Computed values

compound & space group & system & functional & result & experiment \\
\hline
Gd$_2$GeOs & Amm2 & - & r²SCAN & density 10.48 g/cm³; energy above competing phases 174 meV/atom; cohesive energy 5.49 eV/atom; states at Fermi level 0.55 per eV per atom & - \\
L12 ZrIr3 & Pm-3m & -1.5% biaxial strain in the (001) plane & revPBE & density of states within about 0.2 eV of the Fermi level 0.692 states/eV per atom; mean Fermi velocity 5.155 10⁵ m/s; energy relative to the unstrained cell 8.805 meV/atom; mean in-plane stress, positive in tension -6.431 GPa & - \\
InO$_2$Rb & R$\bar{3}$m & - & r²SCANh & formation energy -1.73 eV/atom & - \\
Ba$_2$OTe & R$\bar{3}$m & (11$\bar{2}$0) biaxial strain, ε = -0.75% & GGA-PBE & lowest optical phonon at the zone centre (negative if imaginary) -50.27 cm⁻¹ & - \\
CaPd2Zn3 & P6/mmm & - & r²SCAN, for the best-conducting or the mean polarisation & energy of the lowest plasmon for the best-conducting or the mean polarisation 6.96 eV & - \\
ClIK & I4/mmm & - & HSE & calculated band gap 2.56 eV & - \\
CuLaMg & P$\bar{6}$2m & - & r²SCAN & magnetic moment 0.00 μB/atom & - \\
Br$_2$Ge & Pmn2$_1$ & - & r²SCAN+rVV10 & density 4.25 g/cm³; energy above competing phases 39 meV/atom; cohesive energy 2.87 eV/atom & - \\
Cl$_7$Mn$_2$Rb$_9$Sb$_2$ & I4/mmm & - & r²SCAN+rVV10 & formation energy -1.74 eV/atom & - \\
CsFe(CO3)2 & R-3 & - & HSE & largest atomic moment 4.10 μB; magnetisation 0.00 T; lead of parallel spins over the best other order -17 meV per magnetic atom & - \\
AuIn2 & Fm-3m & - & RPBE+D3 & volume 24.6 Å³/atom & volume 22.91 Å³/atom (diffraction) \\
CrOsP & Pnma & - & r²SCAN & formation energy -0.44 eV/atom & - \\
TlAlF6 & R-3 & - & r²SCAN+rVV10 & magnetic moment 0.00 μB/atom & - \\
SiW & P$\bar{6}$m2 & - & DFT-LDA & density of states within about 0.2 eV of the Fermi level 0.325 states/eV per atom; mean Fermi velocity 4.905 10⁵ m/s & - \\
alpha-Cl$_2$Pd & Pnnm & - & r²SCAN+rVV10 & calculated band gap 0.98 eV & - \\
Cu$_4$S$_4$Ti & P$\bar{4}$3m & - & r²SCAN+rVV10 & calculated least direct gap 1.75 eV & - \\
Li$_7$Nb$_7$O$_8$S$_6$ & P3 & start: r²SCAN & GW (G0W0 from r²SCAN) & calculated band gap 1.64 eV & - \\
GaInSSe & R3m & two-dimensional structure, 3 monolayers & PBE+D3(BJ) & cleavage energy 0.31 J/m2 & - \\
layer of MgCdSe$_2$ on +0.5%-strained In$_2$PAs, starting with the anion plane & - & - & GGA-PBEsol & size of the barrier's strain 0.0485 % & - \\
Cl$_2$NbS$_2$ & P$\bar{1}$ & - & r²SCAN+rVV10 & formation energy -1.28 eV/atom & - \\
MnNi3Al2Zn2 & P4mm & 2 + 2 superlattice & r²SCAN & calculated band gap 0.00 eV & - \\
Nowotny–Juza CdLiN & - & - & PET-OMat-S (machine-learned potential) & lowest optical phonon at the zone centre (negative if imaginary) 270.8 cm⁻¹ & - \\
AlBa$_2$CdSi$_2$ & Pmm2 & - & r²SCAN & formation energy -0.44 eV/atom & - \\
ordered Rb$_{0.5}$Li$_{0.5}$I & Pna2$_{1}$, no. 33 & - & DD-r²SCANH with spin-orbit coupling & excess of the least direct gap over the band gap by DD-r2SCANH 0.00 eV & - \\
FeS$_2$V & P$\bar{3}$m1 & - & r²SCAN & largest atomic moment 3.28 μB; magnetisation 0.00 T; lead of parallel spins over the best other order -172 meV per magnetic atom & - \\
TaP & P-6m2 & - & DFT-LDA & volume 15.2 Å³/atom & - \\
CsMoF4 & P2/m & - & r²SCAN & energy above competing phases -7 meV/atom & - \\
Ni$_8$Pd$_3$Pt & C2/m & - & GGA-PBEsol & volume 12.0 Å³/atom & - \\
Al$_2$Cu$_4$Pd & I4/mmm & - & GGA-PBEsol & volume 12.5 Å³/atom & - \\
InAlNSb & R3m & - & GGA-PBEsol & lowest optical phonon at the zone centre (negative if imaginary) 65.00 cm⁻¹; resistivity from phonons at 300 K (in the basal plane) 37.07 μΩ cm; resistivity from phonons at 300 K (along c) 57.83 μΩ cm; electron-phonon coupling constant λ 0.391; electrons' mean free path at 300 K 9.468 nm & - \\
Au$_2$CsKS$_4$ & P4/m & - & r²SCAN & density 5.30 g/cm³; energy above competing phases 7 meV/atom; cohesive energy 3.23 eV/atom & - \\
Li4La3Cu & P4/mmm & - & r²SCAN & volume 24.4 Å³/atom & - \\